| crystal | symmetry | functional | remark | result | experiment |
|---|---|---|---|---|---|
| Ag1 Ba1 Ge1 In2 | Imm2 | r2SCAN | - | ΔE_hull 38 meV atom⁻¹; cohesive energy (E_coh) 3.14 eV per atom; DOS at the Fermi level 0.26 per eV per atom; bare electronic specific heat coefficient γ 3.05 mJ/(mol K²); ρ 6.91 g/cm³ | - |
| Si4 Ta1 Ti1 | F222 | PBEsol+DMFT | - | electronic specific heat coefficient Cel/T 3.426 mJ/(mol K²) | - |
| Fe6 Sc1 Si6 | P6/mmm | r2SCAN | - | ΔE_hull 5 meV atom⁻¹; cohesive energy (E_coh) 5.00 eV per atom; DOS at the Fermi level 0.38 per eV per atom; bare electronic specific heat coefficient γ 11.7 mJ/(mol K²); ρ 5.60 g/cm³ | - |
| W5CrIr6 | Immm | r2SCAN | - | ΔE_hull 32 meV atom⁻¹; cohesive energy (E_coh) 7.43 eV per atom; DOS at the Fermi level 0.44 per eV per atom; bare electronic specific heat coefficient γ 12.5 mJ/(mol K²); ρ 20.05 g/cm³; energy of formation including the spin-orbit interaction -0.254 eV per atom | - |
| ZrV6P4 | P-6m2 | r2SCAN | - | ΔE_hull 48 meV atom⁻¹; cohesive energy (E_coh) 5.25 eV per atom; DOS at the Fermi level 0.52 per eV per atom; bare electronic specific heat coefficient γ 13.4 mJ/(mol K²); ρ 5.77 g/cm³ | - |
| WTi2S2Se4 | P3m1 | PBEsol+DMFT | - | electronic specific heat coefficient Cel/T 2.358 mJ/(mol K²) | - |
| CsCl-type TiTc | - | r2SCAN | - | ΔE_hull 0.0 meV atom⁻¹; cohesive energy (E_coh) 6.00 eV per atom; DOS at the Fermi level 0.79 per eV per atom; bare electronic specific heat coefficient γ 3.72 mJ/(mol K²); ρ 8.20 g/cm³ | - |
| Ga1 N3 Sc2 | P-3m1 | PBEsol | - | entropy at 298.15 K 103.50 J/(mol K) | - |
| Cu3 Mn1 S4 | I-42m | r2SCAN | - | ΔE_hull 15 meV atom⁻¹; cohesive energy (E_coh) 3.83 eV per atom; DOS at the Fermi level 0.46 per eV per atom; bare electronic specific heat coefficient γ 8.64 mJ/(mol K²); ρ 4.35 g/cm³ | - |
| P1 Si1 Ta4 | P4/mcc | r2SCAN | - | ΔE_hull 71 meV atom⁻¹; cohesive energy (E_coh) 7.29 eV per atom; DOS at the Fermi level 0.59 per eV per atom; bare electronic specific heat coefficient γ 8.40 mJ/(mol K²); ρ 13.79 g/cm³; energy of formation including the spin-orbit interaction -0.661 eV per atom | - |
| Ga14AlSn | P4/mmm | r2SCAN | - | ΔE_hull 161 meV atom⁻¹; cohesive energy (E_coh) 2.75 eV per atom; DOS at the Fermi level 0.40 per eV per atom; bare electronic specific heat coefficient γ 15.0 mJ/(mol K²); ρ 6.33 g/cm³; energy of formation including the spin-orbit interaction 0.163 eV per atom | - |
| La4 Y5 | I4/mmm | r2SCAN | - | ΔE_hull 39 meV atom⁻¹; cohesive energy (E_coh) 4.00 eV per atom; DOS at the Fermi level 0.98 per eV per atom; bare electronic specific heat coefficient γ 20.79 mJ/(mol K²); ρ 5.16 g/cm³ | - |
| Ca2 Mo1 O6 Ta1 | P21/c | r²SCAN+U | - | phonon entropy at 50 K 9 J/(mol K); phonon entropy at 100 K 44 J/(mol K); phonon entropy at 200 K 127 J/(mol K); phonon entropy at 298 K 198 J/(mol K); phonon entropy at 600 K 350 J/(mol K); phonon entropy at 1000 K 472 J/(mol K) | - |
| a-Zn–Ga–O (30.9 at.% Zn, 15.2 at.% Ga and 53.8 at.% O) | - | r²SCAN+rVV10 | a learned potential made the glass | phonon entropy at 300 K 2.66 k_B per atom; E_ZPE 62.5 meV atom⁻¹ | - |
| Mn1 Ni12 Sb3 | P4/mmm | r2SCAN | - | ΔE_hull 28 meV atom⁻¹; cohesive energy (E_coh) 4.29 eV per atom; DOS at the Fermi level 0.60 per eV per atom; bare electronic specific heat coefficient γ 22.7 mJ/(mol K²); ρ 9.53 g/cm³; energy of formation including the spin-orbit interaction -0.115 eV per atom | - |
| a-GeTeSe (atomic ratio Ge:Te:Se = 26:5:69) | - | r²SCAN+rVV10 | a learned potential made the glass | phonon entropy at 300 K 4.91 k_B per atom; E_ZPE 27.9 meV atom⁻¹ | - |
| MAX-phase Ti2GeC | - | r²SCAN+DMFT at 600 K with a fixed double counting | - | share of the density of states projected onto magnetic ions at the poorer gap edge in dynamical mean-field theory (0 if there is no gap or a wide band sets it) 0.00 %; electronic heat capacity coefficient by DMFT 4.76 mJ/(mol K²) | Sommerfeld coefficient 4.8 mJ/(mol K²) (at low temperatures, from the heat capacity) |
| Cu2 O3 | Fdd2 | r2SCAN | - | heat capacity at constant volume (50 K) 10.5 J/(mol K); heat capacity at constant volume (100 K) 33.0 J/(mol K); heat capacity at constant volume (200 K) 69.0 J/(mol K); heat capacity at constant volume (298 K) 91.0 J/(mol K); heat capacity at constant volume (600 K) 114.5 J/(mol K); heat capacity at constant volume (1000 K) 121.0 J/(mol K) | - |
| antiperovskite Y3InC | - | r2SCAN | - | phonon entropy at 50 K 19.5 J/(mol K); phonon entropy at 100 K 61.0 J/(mol K); phonon entropy at 200 K 124.5 J/(mol K); phonon entropy at 298 K 168.5 J/(mol K); phonon entropy at 600 K 251.5 J/(mol K); phonon entropy at 1000 K 314.0 J/(mol K) | - |
| Hf1 Na2 Pa2 Se6 | C2/m | r²SCAN+rVV10 | - | ΔE_hull 72 meV atom⁻¹; cohesive energy (E_coh) 5.03 eV per atom; DOS at the Fermi level 0.59 per eV per atom; bare electronic specific heat coefficient γ 15.4 mJ/(mol K²); ρ 6.67 g/cm³; energy of formation including the spin-orbit interaction -1.493 eV per atom | - |
| Ca2BN2 | I4/mmm | r2SCAN | - | ΔE_hull 102 meV atom⁻¹; cohesive energy (E_coh) 5.11 eV per atom; DOS at the Fermi level 0.31 per eV per atom; bare electronic specific heat coefficient γ 3.70 mJ/(mol K²); ρ 2.18 g/cm³ | - |
| Pt3 Rh1 | Pmmm | PBEsol+DMFT | - | electronic specific heat coefficient Cel/T 21.684 mJ/(mol K²) | - |
| Ca1 Ir1 Sn3 | I4mm | r2SCAN | - | ΔE_hull 94 meV atom⁻¹; cohesive energy (E_coh) 4.22 eV per atom; DOS at the Fermi level 0.34 per eV per atom; bare electronic specific heat coefficient γ 4.00 mJ/(mol K²); ρ 7.77 g/cm³; energy of formation including the spin-orbit interaction -0.414 eV per atom | - |
| Sr3CuFe2O8 | Pmmm | r2SCAN | - | ΔE_hull 14 meV atom⁻¹; cohesive energy (E_coh) 5.13 eV per atom; DOS at the Fermi level 0.14 per eV per atom; bare electronic specific heat coefficient γ 4.5 mJ/(mol K²); ρ 5.61 g/cm³ | - |